[r2SCAN with HSE06 band edges] Ba2 O5 Y2 (C2/m), V_Ba, in the growth environment that most promotes this defect (remark: further charges may be stable): ΔEf(q = +2) with the Fermi energy at the VBM = 1.39 eV, ΔEf(q = 0) with the Fermi energy at the VBM = 2.39 eV, ΔEf(q = -1) with the Fermi energy at the VBM = 3.08 eV, ΔEf(q = -2) with the Fermi energy at the VBM = 4.21 eV
[HSE06] potassium bismuth sulfide (P-3m1), V_Bi⁰, supercell of 36 atoms: calculated largest energy gap near the Fermi level = 1.792 eV, calculated occupied-unoccupied gap = 0.000 eV, maximum local spin moment = 0.141 μ_B [experiment: KBiS2 (R-3m): optical gap 1.55 eV (at room temperature, by diffuse reflectance, on a powder)]
[r2SCAN+U] CaNiSiO4·H2O (Cc): hole mass 7° off the ab-plane normal = 3.6 m₀, effective mass of holes at 7° to the a-axis = 7.7 m₀
[r2SCAN] Al2 Ba1 Zn2 (I4/mmm): second-order elastic constant C11 = 101 GPa, second-order elastic constant C12 = 15.2 GPa, second-order elastic constant C13 = 37.8 GPa, second-order elastic constant C33 = 82.1 GPa, second-order elastic constant C44 = 31.8 GPa, second-order elastic constant C66 = 26.5 GPa